Values from experiment

When SbS2NCl6 (Immm, Z = 2, diffraction) is measured, the cell volume V is 524.4 Å³.